Crystal; Symmetry; Case; Functional; Remark; Result; experimental value
cubic Laves phase ScNi2; -; -1% uniaxial strain along [001]; PBEsol+DMFT; -; linear specific heat coefficient γ 4.881 mJ/(mol K²); -
Y2Cr3Al; R-3m; -; PBEsol+DMFT; -; linear specific heat coefficient γ 37.734 mJ/(mol K²); -
Ca4CeN4; C2/m; -; r2SCAN; -; "vibrational contribution to the entropy at 50 K 10.8 J/(mol K); vibrational contribution to the entropy at 100 K 49.5 J/(mol K); vibrational contribution to the entropy at 200 K 139.5 J/(mol K); vibrational contribution to the entropy at 298 K 211.5 J/(mol K); vibrational contribution to the entropy at 600 K 356.4 J/(mol K); vibrational contribution to the entropy at 1000 K 468.0 J/(mol K)"; -
BaFe2Si2N; I4/mmm; -; PBEsol+DMFT; -; linear specific heat coefficient γ 44.160 mJ/(mol K²); -
α-Hf(HPO4)2·H2O; -; -; r²SCAN+rVV10; -; "vibrational contribution to the entropy at 50 K 21 J/(mol K); vibrational contribution to the entropy at 100 K 66 J/(mol K); vibrational contribution to the entropy at 200 K 158 J/(mol K); vibrational contribution to the entropy at 298 K 238 J/(mol K); vibrational contribution to the entropy at 600 K 427 J/(mol K); vibrational contribution to the entropy at 1000 K 595 J/(mol K)"; -
LaYMg; I4mm; -; r2SCAN; -; "energy above the hull (EAH) 29 meV/atom; cohesive energy of the solid 3.31 eV per atom; total density of states (TDOS) at EF 0.86 per eV per atom; unrenormalised electronic heat capacity coefficient 6.09 mJ/(mol K²); crystal density 4.38 g/cm3"; -
Zr3Zn3C; Fd-3m; -; r2SCAN; -; "isobaric heat capacity at room temperature 163.1 J/(mol K); mass-specific heat capacity at room temperature 0.339 J g⁻¹ K⁻¹; Cel 2.8 J/(mol K)"; -
Zr13Ti2; P-1; -; r2SCAN; -; "energy above the hull (EAH) 19 meV/atom; cohesive energy of the solid 5.54 eV per atom; total density of states (TDOS) at EF 0.89 per eV per atom; unrenormalised electronic heat capacity coefficient 31.5 mJ/(mol K²); crystal density 6.33 g/cm3"; -
CsCoS2; Immm; -1.2% uniaxial strain along [001]; PBEsol+DMFT; -; linear specific heat coefficient γ 22.052 mJ/(mol K²); -
SrNiGa; P4/nmm; -; r2SCAN; -; "energy above the hull (EAH) 36 meV/atom; cohesive energy of the solid 3.46 eV per atom; total density of states (TDOS) at EF 0.72 per eV per atom; unrenormalised electronic heat capacity coefficient 5.10 mJ/(mol K²); crystal density 5.17 g/cm3"; -
orthorhombic CaVO3; -; -; PBEsol+DMFT; -; linear specific heat coefficient γ 9.640 mJ/(mol K²); Sommerfeld coefficient = 9.25 mJ/(mol K²) (below 20 K, by heat-pulse calorimetry, on a polycrystal)
La2ZnNiO6; R-3; -; r²SCAN+U; -; "vibrational contribution to the entropy at 50 K 15 J/(mol K); vibrational contribution to the entropy at 100 K 56 J/(mol K); vibrational contribution to the entropy at 200 K 144 J/(mol K); vibrational contribution to the entropy at 298 K 217 J/(mol K); vibrational contribution to the entropy at 600 K 371 J/(mol K); vibrational contribution to the entropy at 1000 K 494 J/(mol K)"; -
TaV2C2; Immm; -; PBEsol+DMFT; -; linear specific heat coefficient γ 6.560 mJ/(mol K²); -
ErFe2Si2; I4/mmm; -1% biaxial strain in the (001) plane; PBEsol+DMFT; -; linear specific heat coefficient γ 17.205 mJ/(mol K²); -
Ca4YTe5; I4/mmm; -; r²SCAN+rVV10; -; "energy above the hull (EAH) 15 meV/atom; cohesive energy of the solid 4.41 eV per atom; total density of states (TDOS) at EF 0.19 per eV per atom; unrenormalised electronic heat capacity coefficient 4.4 mJ/(mol K²); crystal density 4.74 g/cm3; formation energy per atom including spin-orbit coupling -1.832 eV per atom"; -
GaNbO4; C2/m; -; PET-OMAD-S (machine-learned potential); -; "lowest zone-centre optic mode frequency (negative when imaginary) 105.0 1/cm; αV/3 (300 K) 3.874 ×10⁻⁶ K⁻¹; Grüneisen γ(300 K) 0.796; isobaric heat capacity Cp at room temperature 113.88 J/(mol K); 298.15 K entropy 112.50 J/(mol K)"; -
Sr4PtAg; P4/mmm; -; r2SCAN; -; "energy above the hull (EAH) 76 meV/atom; cohesive energy of the solid 3.02 eV per atom; total density of states (TDOS) at EF 0.58 per eV per atom; unrenormalised electronic heat capacity coefficient 8.16 mJ/(mol K²); crystal density 4.99 g/cm3; formation energy per atom including spin-orbit coupling -0.383 eV per atom"; -
AlB8; P-1; -; PET-MAD, harmonic, at constant volume, on a structure that the potential relaxed and DFT didn't; -; lattice specific heat Cv at 298 K (harmonic phonons, ML potential) 122.4 J/(mol K); -
Cu2MgSiSe2S2; Fmm2; -; r2SCAN; -; "vibrational contribution to the entropy at 50 K 28.8 J/(mol K); vibrational contribution to the entropy at 100 K 84.0 J/(mol K); vibrational contribution to the entropy at 200 K 177.6 J/(mol K); vibrational contribution to the entropy at 298 K 245.6 J/(mol K); vibrational contribution to the entropy at 600 K 376.8 J/(mol K); vibrational contribution to the entropy at 1000 K 476.8 J/(mol K)"; -
amorphous La32Lu30Al20Hf18 oxide; -; -; r²SCAN+rVV10; a learned potential made the glass; "phonon entropy at room temperature 2.67 k_B per atom; vibrational zero-point energy 62.8 meV/atom"; -
DyNiGe3; Cmmm; -; r2SCAN; -; "energy above the hull (EAH) 0.0 meV/atom; total density of states (TDOS) at EF 0.25 per eV per atom; unrenormalised electronic heat capacity coefficient 2.90 mJ/(mol K²); crystal density 8.22 g/cm3"; -
RhNi3 (111); Pm-3m; 8.2 Å film; PBEsol+DMFT; -; linear specific heat coefficient γ 36.516 mJ/(mol K²); -
o'-P2O5; Pnma; -; r²SCAN+rVV10; -; "CV,m at 50 K 11.9 J/(mol K); CV,m at 100 K 37.1 J/(mol K); CV,m at 200 K 77.0 J/(mol K); CV,m at 298 K 102.9 J/(mol K); CV,m at 600 K 144.2 J/(mol K); CV,m at 1000 K 161.7 J/(mol K)"; P4O10 (phase not stated): heat capacity = 211.71 J/(mol K) (298 K)
FeTi2Si2; P4/mbm; on the lattice of FeTi2Ge2; PBEsol+DMFT; -; linear specific heat coefficient γ 27.010 mJ/(mol K²); -